DFT results

Q: What does r2SCAN give for KNaZrF6 [P-31c]?
A: The enthalpy of formation is -3.63 eV atom⁻¹.

Q: What does r2SCAN give for a (110) slab of D022 VNi$_3$ [#139] (NM calculation)?
A: The electron work function is 4.65 eV.

Task: estimate the r2SCAN+rVV10 with HSE06 band edges result for Fm-3m MgS(100) on Pm-3m BaSnO3(100).
Answer: valence band offset (MgS relative to BaSnO$_3$) 0.832 eV and conduction band offset (MgS relative to BaSnO$_3$) 2.08 eV

Q: What does r2SCAN give for Sr2PdTiO6 [Fm-3m]?
A: The highest nuclear quadrupole resonance frequency of oxygen is 2.27 MHz.

Q: What does r2SCAN shifted to the HSE06 gap give for NaYS$_2$ [#166]?
A: The refractive index n (λ → ∞) is 2.19, the high-frequency dielectric constant is 4.80, the refractive index n (λ = 589 nm) is 2.29, the birefringence Δn at long wavelengths is 0.102, the optical birefringence at 589 nm is 0.125 and the ν$_d$ is 16.

Q: What does r2SCAN with HSE06 band edges give for a Ba vacancy (V$_\text{Ba}$) in Ba$_3$Zr$_2$O$_7$ [#139] (Wyckoff 4e, x = 0, y = 0, z = 0.19)?
A: The (-/2-) double acceptor level above the valence band is 1.04 eV and the (-/2-) double acceptor level below the conduction band is 3.65 eV.

Q: What does PBEsol give for BaSrLu2Se6 [Cm]?
A: The θ$_D$ from elastic constants is 170.9 K.

Task: estimate the HSE06 with spin–orbit coupling result for Ag2MgSnTe4 [I-4].
Answer: intrinsic Seebeck coefficient at 600 K -344 uV/K and intrinsic Seebeck coefficient at 900 K -168 uV/K

Q: What does r2SCAN give for LiIn$_2$GaI$_4$ [#10]?
A: The average volume per atom is 36.7 A^3/atom.

Q: What does r2SCAN+rVV10 give for AgIrCl6 [C2]?
A: The vibrational free energy F$_{vib}$ at T = 50 K is 32 meV atom⁻¹, the vibrational free energy F$_{vib}$ at T = 100 K is 27 meV atom⁻¹, the vibrational free energy F$_{vib}$ at T = 200 K is 6 meV atom⁻¹, the vibrational free energy F$_{vib}$ at T = 298 K is -26 meV atom⁻¹, the vibrational free energy F$_{vib}$ at T = 600 K is -165 meV atom⁻¹ and the vibrational free energy F$_{vib}$ at T = 1000 K is -408 meV atom⁻¹.

Task: estimate the r2SCAN result for the Mössbauer hyperfine parameters of 193Ir in CrMnIr$_6$ [#187].
Answer: site-averaged isomer shift δ$_{IS}$ (rel. to Ir metal) 0.49 mm/s

Q: What does r2SCAN give for PtB [R-3m]?
A: The abs. cross section per particle volume (small sphere in water, 400–700 nm) is 15 μm²/μm³ and the abs. cross section per particle volume (small sphere in water, 700–1350 nm) is 6.5 μm²/μm³.

Q: What does r2SCAN give for V$_6$MoRu [#38]?
A: The size of the Ru NMR quadrupolar coupling C$_Q$ is 19.7 MHz and the highest nuclear quadrupole resonance frequency of ruthenium is 5.38 MHz.

Task: estimate the r2SCAN with HSE06 band edges result for F-site S (S$_\text{F}$) in LiAuF$_4$ [#15] (Wyckoff site 8f, x = 0.11, y = 0.1, z = 0.68).
Answer: zero-phonon line energy E$_{ZPL}$ for capture of a hole by the defect with charge -1 3.12 eV, d$_{FC}$ (hole capture, initial charge state -1) 0.76 eV, avg. phonon energy (h⁺ capture at q = -1) 44 meV, classical barrier height E$_b$ for nonradiative h⁺ capture at q = -1 1.81 eV, vertical emission energy for radiative hole capture by the -1 state 2.35 eV and luminescence band width at 300 K for capture of a hole by the defect with charge -1 0.52 eV

Q: What does r2SCAN-L give for Y$_7$RuO$_{12}$ [#1] (near pair) (remark: doubtful: it includes the strain energy of another functional's geometry)?
A: The pair interaction energy E$_{int}$ (negative values indicate attraction) is -0.279 eV.

Q: What does r2SCAN+D3(BJ) give for ordered HfTe$_{1.25}$S$_{0.75}$ [#8]?
A: The density ρ is 7.109 g/cc, the average nearest-neighbor distance ⟨d$_{NN}$⟩ is 2.675 angstrom, the cell parameter a is 13.25 angstrom, the unit-cell edge length b is 7.653 angstrom, the lattice parameter c is 6.680 angstrom and the lattice parameter β (conventional cell) is 92.80 °.

Task: estimate the PET-OMat-S (machine-learned potential) result for Ba$_3$Sn$_2$Ge$_2$ [#71].
Answer: enthalpy of formation -0.56 eV atom⁻¹

Task: estimate the isotropic Eliashberg theory in r2SCAN result for D03 Cu$_3$Al.
Answer: superconducting critical temperature T$_c$ from the isotropic Eliashberg equations 0.0 K

Task: estimate the r2SCAN result for Zr$_{16}$SiAs$_{15}$ [#229].
Answer: bulk modulus K 125 GPa

Task: estimate the r2SCAN result for Pd$_8$Al$_2$Te [#12].
Answer: spectral reflectance R(λ) at 450 nm 48 %, spectral reflectance R(λ) at 550 nm 55 %, spectral reflectance R(λ) at 633 nm 56 % and spectral reflectance R(λ) at 650 nm 56 %

As measured, Ti4Fe2O (Fd-3m) has a volume of 12.82 Å³/atom (diffraction).
Q: What does HSE06 give for Ti$_4$Fe$_2$O [#227]?
A: The average volume per atom is 13.3 A^3/atom.

Task: estimate the r2SCAN result for Sr$_2$CaO$_3$ [#164] (300 K).
Answer: 50% quantile of the κ$_L$-weighted phonon frequency distribution 75 cm^-1 and 90% quantile of the κ$_L$-weighted phonon frequency distribution 195 cm^-1

Task: estimate the LDA result for Cs$_3$K$_2$AgSb$_2$ [#166] (-4.5% biaxial (0001) strain at constant perpendicular cell length).
Answer: energy relative to the unstrained structure 27.21 meV atom⁻¹ and mean in-plane stress σ$_∥$ (positive = tensile) -2.848 GPa

Task: estimate the r2SCAN result for NiRuCuGe [F-43m].
Answer: electronic density of states at the Fermi level N(E$_F$) 0.47 per eV per atom